Calculated properties

* CuScTe₂ (R3m): r²SCAN + spin-orbit coupling (remark: The undoped crystal's own electrons and holes change the coefficient by 10 μV/K or more up to 10¹⁹ per cm³ at 300 K, up to 10²⁰ at 600 K and up to 10²⁰ at 900 K, and the second set's often at heavier doping and lower temperature too. Those values, of which some even have their sign reversed, hang on the overlap, and on giving electrons and holes the same relaxation time. r2SCAN can close a real gap. HSE06 gives these bands a gap of 0.40 eV) n_i at 300 K 1.7e+19 cm⁻³, n_i at 600 K 5e+19 cm⁻³, n_i at 900 K 9.9e+19 cm⁻³
* C16H22Br6F2N2Sn (P-1): LDA atomic volume 11.4 Å³ per atom [observed: volume 12.91 Å³/atom (296 K, diffraction)]
* Rb₂MgZn₂S₄ (C2/m): HSE calculated E_g^dir 3.75 eV, calculated band-gap energy (incl. SOC) 3.75 eV
* Nb₂W₂Mo₃ (C2/m): r²SCAN interband ε_2 at 3 eV 21, interband ε_2 at 5 eV 24
* AgBiPtS3 (P212121): r²SCAN mean energy of the filled platinum 5d states measured from the valence band edge -3.20 eV, S 3p electron count per atom (filled states) 4.6, mean energy of the filled sulfur 3p states measured from the valence band edge -3.54 eV
* YAu2Ge2 (I4/mmm), at 3 GPa: HSEsol atomic volume 18.7 Å³ per atom
* Th6Mn23-type Lu₆Fe₂₃ (Fm-3m): r²SCAN+rVV10 mass density 9.24 g/cm^3, ΔE vs. competing phases -34 meV atom⁻¹, E_coh per atom 4.93 eV per atom, N(E_F) 0.33 per eV per atom
* Mg₃Se₂Te (Imm2): GGA-PBEsol bulk modulus B 43 GPa
* cubic strontium titanium oxide(100) slab, terminated by TiO₂ over SrO, from the bulk band edges: HSE surface ionization potential 7.14 eV [observed: SrTiO3 (cubic perovskite, Pm-3m): surface ionisation energy 7.5 eV ((001) face, photoelectron spectroscopy)]
* Zr₀.₂₅Ti₀.₇₅O₂ (Pbca), randomly substituted solid solution: HSE calculated band-gap energy (incl. SOC) 4.13 eV, calculated E_g bowing factor 0.68 eV
* Pb₅V₃O₁₂F (P6₃/m): r²SCAN E_form -2.12 eV per atom
* Fd-3m Lu2Sn2O7(110) on F-43m GaAs(110): r²SCAN+rVV10 with HSE06 band edges VBO (Lu₂Sn₂O₇ − GaAs) -2.54 eV, CBO (Lu₂Sn₂O₇ − GaAs) 0.601 eV